First-principles data

According to r2SCAN, monoclinic indium orthotantalate has a hole Fröhlich mass of 2.3 m₀ and an electron effective mass in the Fröhlich model of 1.2 m₀.
According to r2SCAN, a Ge–Sc defect pair (Ge_Si–Sc_Si) in 4H-carborundum has a binding energy E_b (isolated defects minus complex) for Ge_Si⁰ + Sc_Si⁰ → (Ge_Si–Sc_Si)⁰ of -0.06 eV and a binding energy E_b (isolated defects minus complex) for Ge_Si⁰ + Sc_Si⁻ → (Ge_Si–Sc_Si)⁻ of -0.07 eV.
At the LDA level, Pd substituting for Cu in TaRhCu4 (space group F-43m) (25% Pd) shows a DOS near E_F (about ±0.4 eV) of 0.561 states/eV per atom.
At the r2SCAN level, silver gallium germanium sulfide (AgGaGeS4) (space group P1, no. 1) shows an energy above the ground-state hull of 14 meV per atom, an atomisation energy per atom of 3.58 eV atom⁻¹ and a theoretical density of 3.90 g/cm³. Experiment gives AgGaGeS4 (Fdd2) a density of 3.97 g/cm³ (X-ray density, X-ray diffraction).
According to r2SCAN, intermetallic PdAuZn6 (space group C2/m, no. 12) has a DOS at the Fermi level of 0.23 per eV per atom.
At the r2SCAN level, Lu4PdPtAl2 (space group Pmm2) shows a formation enthalpy of -0.78 eV atom⁻¹.
According to evGW0@r2SCAN, Zn4SSe3 (space group Pmm2, no. 25) has a calculated lowest direct bandgap of 2.928 eV.
According to PBEsol, Ag2InAlS2Se2 (space group P1) has a frequency of the lowest Γ-point optical mode (negative values denote imaginary frequencies) of 28.27 1/cm.
According to r2SCAN, CaInAlTe4 (calcium indium aluminum telluride) (space group P4/nbm, no. 125) has an average volume per atom of 33.9 Å³/atom.
According to r2SCAN+rVV10, 1T'-tantalum(IV) telluride (space group C2/m, no. 12) has an average volume per atom of 26.7 Å³/atom. When TaTe2 (C2/m) is measured, the volume is 26.32 Å³/atom (diffraction).
At the HLE16 level, a (110)-oriented film of SrSiAs2 (about 10 Å thick, orientation given in the ordered crystal's axes, with phosphorus in place of the outermost arsenic) shows an E_vac − E_VBM of 5.10 eV.
At the r2SCAN+rVV10 level, Bi2RuO5 (bismuth ruthenium oxide) (space group P-1, no. 2) shows a site magnetic moment (max.) of 0.54 μ_B, a spontaneous magnetization of 0.00 T and an E(lowest non-FM order) − E(FM) of -6 meV per magnetic atom.
According to r2SCAN, sodium hexathiohypodiphosphate (Na4P2S6) (space group C2/m, no. 12) (300 K) has a cutoff frequency for 50% of the phonon heat transport in 100 nm grains of 53 1/cm and a cutoff frequency for 90% of the phonon heat transport in 100 nm grains of 164 1/cm.
At the r2SCAN+rVV10 level, Fe substituting for Ta (7-fold site) in Ta3B4 (space group Immm) (1 in 15) shows a DOS near E_F (about ±0.4 eV) of 0.247 states/eV per atom, a spin polarization P close to the Fermi level of -13.68 %, a net spin magnetic moment per cell of 3.213 μ_B and a largest local magnetic moment (spin contribution) of 2.809 μ_B.
According to HSE06, Re4S4Te3Se (space group R3m) has a calculated lowest direct bandgap of 1.045 eV.
According to r2SCAN, intermetallic Ba3In4Sn2 (space group C2/m, no. 12) has an absorption cross section per particle volume (C_abs/V) for a small sphere immersed in water, 400 to 700 nm of 14 μm²/μm³ and an absorption cross section per particle volume (C_abs/V) for a small sphere immersed in water, 700 to 1350 nm of 5.5 μm²/μm³.